Computed values

According to PBEsol, orthorhombic MgNiGaO$_{4}$ (space group Imma, orthorhombic) has a volume of 9.8 Å³/atom.
At the HSE06 level, tetragonal Au$_{3}$GeS$_{4}$ (space group I$\bar{4}$2m, tetragonal) shows a volume of 21.9 Å³/atom.
According to PBEsol, Mg4S2SeTe (space group I-42m) has a volume of 25.8 Å³/atom.
According to r2SCAN+rVV10, tetragonal RuNiGe (space group P4/nmm, tetragonal) has a volume of 13.0 Å³/atom.
According to r2SCAN, tetragonal CuAg$_{8}$ (space group I4/mmm, tetragonal) has a volume of 16.6 Å³/atom.
At the SevenNet-l3i5 (machine-learned potential) level, orthorhombic CoPt$_{2}$Cu$_{3}$ (space group Pmmm, orthorhombic) shows a volume of 13.0 Å³/atom.
At the PBEsol level, monoclinic Ti$_{2}$TaNbCo$_{4}$Al$_{4}$ (space group Cm, monoclinic) ((001) in-plane biaxial strain of +1.5%) shows a volume of 13.8 Å³/atom.
At the rVV10 level, trigonal TaMoSSe$_{3}$ (space group P3m1, trigonal) shows a volume of 21.4 Å³/atom.
At the r2SCAN+rVV10 level, monoclinic K$_{2}$EuSiSe$_{5}$ (space group P2$_{1}$/c, monoclinic) shows a volume of 27.8 Å³/atom. In experiments on it, the volume is 28.44 Å³/atom (171 K, diffraction).
According to r2SCAN+U, monoclinic AgCu$_{2}$PdF$_{8}$ (space group C2/m, monoclinic) has a volume of 12.9 Å³/atom.
According to r2SCAN, triclinic Ba$_{3}$SrSb$_{2}$O$_{9}$ (space group P$\bar{1}$, triclinic) has a volume of 16.4 Å³/atom. In the lab, it shows a volume of 16.27 Å³/atom (298 K, diffraction).
At the PBEsol level, trigonal RbKNaSb (space group P$\bar{3}$m1, trigonal) shows a volume of 38.5 Å³/atom.
At the r2SCAN level, Mn2Zr3S8 (space group C2/m) shows a volume of 21.8 Å³/atom.
According to r2SCAN, monoclinic ScVO$_{4}$ (space group P2/c, monoclinic) has a volume of 10.2 Å³/atom. Experimentally, ScVO4 (I41/amd) has a volume of 11.79 Å³/atom (296 K, diffraction).
At the r2SCAN level, tetragonal Ca$_{2}$LuY$_{2}$Co$_{5}$C$_{5}$ (space group P$\bar{4}$m2, tetragonal) shows a volume of 15.4 Å³/atom.
At the r2SCAN level, monoclinic BaAlSn$_{3}$ (space group Cm, monoclinic) shows a volume of 31.2 Å³/atom.
According to r2SCAN+rVV10, Rb2PbTh2Te6 (space group C2/m) has a volume of 42.4 Å³/atom.
According to rev-vdW-DF2, monoclinic Pt$_{3}$SSe$_{5}$ (space group Cm, monoclinic) has a volume of 20.3 Å³/atom.
At the PBEsol level, Fe2Pd3Ni3 (space group Pmmm) (-3% biaxial strain in the (001) plane) shows a volume of 12.0 Å³/atom.
At the r2SCAN+U level, Na2Mn2RhO6 (space group C2/m) shows a volume of 11.4 Å³/atom.
According to r2SCAN+rVV10, orthorhombic Ba$_{3}$GaSb$_{3}$ (space group Pnma, orthorhombic) has a volume of 37.6 Å³/atom.
According to HSE06, Cs3RbOI2 (space group Immm) (-1% biaxial strain in the (001) plane) has a volume of 45.7 Å³/atom.
According to PET-OMAD-S (machine-learned potential), tetragonal TiZrCN (space group P4/mmm, tetragonal) has a volume of 11.0 Å³/atom.
At the r2SCAN+U level, tetragonal ZnCoO$_{2}$ (space group I$\bar{4}$2d, tetragonal) shows a volume of 11.9 Å³/atom.